{"compound": "B2 ZrRu", "measured": "volume 17.16 Å³/atom (diffraction)", "method": "r²SCAN", "cell volume per atom [Å^3/atom]": 17.3}
{"compound": "intermetallic K3Au4", "space_group": "No. 166", "method": "a learned potential, harmonic, on a structure that the potential relaxed and DFT didn't", "frequency of the softest zone-centre optic mode with a machine-learning interatomic potential (negative when imaginary) [cm^-1]": 18, "ML-potential frequency of the top Gamma-point phonon excluding the LO shift [cm^-1]": 193, "lowest phonon frequency at cell-doubling wavevectors from a machine-learning potential (negative if imaginary) [cm^-1]": 8, "largest imaginary phonon frequency from a machine-learning potential (given as negative, 0 if none) [cm^-1]": 0, "highest phonon wavenumber calculated with a machine-learning force field [cm^-1]": 193, "first moment of the normalised phonon DOS from a machine-learned potential [cm^-1]": 93}
{"compound": "L11 PtCu", "space_group": "No. 166", "method": "r²SCAN", "r2SCAN product λ⟨ω²⟩ of EPC constant and mean square phonon frequency [meV²]": 45, "α²F-weighted log-average phonon energy from r2SCAN [meV]": 15.1}
{"compound": "platinum tin germanide (Pt5SnGe)", "space_group": "No. 123", "method": "isotropic Eliashberg theory in PBEsol", "isotropic Eliashberg T_c [K]": 0.0}